First-principles data

We ran DFT-LDA on rhombohedral AgBiSe2 in R-3m (remark: doubtful: it includes the strain energy of another functional's geometry) and found that its enthalpy of formation is -0.24 eV atom⁻¹. When AgBiSe2 (P-3m1) is measured, the formation enthalpy is -94.1 kJ/mol (298 K, EMF).
When B2 AuLu (-1% (111) biaxial strain) is calculated with SCAN, the calculated band gap Eg is 0.00 eV. As measured, unstrained AuLu (CsCl type, Pm-3m) has a band gap of 0 eV (a metal, no gap).
We ran r2SCAN meta-GGA on N2Pr in C2/c and found that its density ρ is 6.50 g cm⁻³ and its D(EF) is 0.457 per eV per atom.
When AlPt in I41/amd is calculated with DFT (PBEsol), the resistivity–mean free path product in the basal plane is 12.20 10⁻¹⁶ Ω m² and the product of resistivity and electron mean free path along the c direction is 21.17 10⁻¹⁶ Ω m².
We ran DFT (PBE) on BaF4Tl2 in I4/mmm and found that its enthalpy of formation is -2.66 eV atom⁻¹.
We ran DFT (PBEsol) on Ti3Ni2 in P-3m1 and found that its elastic stiffness coefficient c13 is 114.6 GPa, its elastic stiffness coefficient c33 is 182.8 GPa, its elastic stiffness coefficient c44 is 36.91 GPa, its largest on-site spin moment is 0.511 μB, its isotropically averaged Drude plasma energy is 3.300 eV and its in-plane Drude plasma frequency is 3.273 eV.
We ran r2SCAN+rVV10 on BiCl6NaTl2 in Fm-3m and found that its density ρ is 4.78 g cm⁻³ and its cohesive energy Ec is 3.00 eV atom⁻¹.
When AlBN2 in P-4m2 (+2% biaxial (110) strain at constant perpendicular cell length) is calculated with DFT (PBEsol), the calculated band gap Eg is 2.93 eV.
We ran PET-OMAD-S (machine-learned potential) on zinc-blende CdTe in F-43m (+3% biaxial strain in the (001) plane) and found that its lowest optical phonon frequency at Γ (imaginary shown as negative) is 135.4 cm^-1, its direction-averaged lattice contribution to the thermal conductivity at 300 K is 6.023 W/m·K, its κL (⊥ c, 300 K) is 6.186 W/m·K, its lattice thermal conductivity parallel to c (300 K) is 5.697 W/m·K and its mean phonon thermal conductivity κph at 300 K, excluding phonon-isotope scattering is 6.147 W/m·K. Measurements on unstrained CdTe (F-43m) find a thermal conductivity of 5.714 W/(m K) (295 K, photopyroelectric) and a thermal conductivity of 7.5 W/(m K) (300 K). Measurements on unstrained CdTe (zincblende, F-43m) find a thermal conductivity of 0.06 W/(cm K).
We ran r2SCAN+rVV10 on BaPt in P63/mmc and found that its width of the photon-energy interval showing hyperbolic behaviour is 0.24 eV, its C*ab is 6, its CIELAB L* is 63, its CIELAB a* is 3, its b* (yellowness/blueness) is -5 and its smallest principal plasma frequency ħω_p is 2.29 eV.
We ran HSE06 hybrid DFT on AuPO3 in Cc and found that its net magnetization is 0.00 μB per atom.
We ran r2SCAN meta-GGA on Mg2O4Pt in Imma and found that its enthalpy of formation is -2.00 eV atom⁻¹.
When AgScSe2 in P-3m1 (+0.75% (0001) biaxial strain) is calculated with AM05, the calculated smallest direct gap is 1.038 eV.
When Ag3Fe2NaO6 in C2/m is calculated with r2SCAN+U, the enthalpy of formation is -1.03 eV atom⁻¹.
We ran r2SCAN meta-GGA on V2CN in R-3m (no spin) and found that its shear modulus G is 194 GPa and its modulus of elasticity in tension is 484 GPa.
When cristobalite-like BO4P (+1.5% (001) biaxial strain) is calculated with DFT (PBEsol), the calculated band gap Eg is 7.29 eV.
When Li5PS4Cl2 in Amm2 (-0.5% biaxial strain in the (001) plane) is calculated with DFT (PBEsol), the calculated smallest direct gap is 2.669 eV.
We ran r2SCAN+rVV10 on Se4SiSrZn in I222 and found that its pressure coefficient of the mean refractive index is 28.90 10⁻³ per GPa, its largest stress-optical coefficient is 16.1 per TPa, its maximum acousto-optic figure of merit M2 for longitudinal waves is 44.36 10⁻¹⁵ s³/kg and its largest Brillouin scattering figure of merit n⁷p²/ρv is 1200 10⁻⁹ m² s/kg.
We ran r2SCAN+rVV10 on MgPt2Sr3 in P21/m and found that its net magnetization is 0.00 μB per atom.
We ran DFT (PBE) on 3C-AlN (-1% uniaxial strain parallel to [001]) and found that its static dielectric constant is 8.6. Experiment gives AlN (F-43m) a static permittivity of 8.07 (film, from the ellipsometric dielectric function).
When Cs2F6KMn in I4/mmm is calculated with r2SCAN+rVV10 (remark: the magnetic order is undecided), the maximum local moment m_max is 3.25 μB, the spontaneous magnetization is 0.26 T and the energetic preference for ferromagnetism over the lowest-lying alternative ordering is 0.0 meV per magnetic atom.
When KYS2 in R-3m is calculated with DFT (PBEsol), the elastic stiffness coefficient c33 is 77.18 GPa, the elastic stiffness coefficient c44 is 28.78 GPa, the polycrystalline Poisson's ratio ν (Hill average) is 0.236, the polycrystalline longitudinal elastic wave velocity vl is 5.230 km/s, the polycrystalline transverse sound velocity is 3.074 km/s and the elastic Debye temperature θD is 346.6 K.
We ran DFT (PBE) on B2OsSc in Pnma and found that its density ρ is 9.38 g cm⁻³, its energy relative to competing phases is -45 meV atom⁻¹, its cohesive energy Ec is 6.94 eV atom⁻¹ and its D(EF) is 0.36 per eV per atom.
When AlCl4Cs in Pnma is calculated with r2SCAN+rVV10, the density ρ is 2.69 g cm⁻³, the energy relative to competing phases is -51 meV atom⁻¹ and the cohesive energy Ec is 3.77 eV atom⁻¹.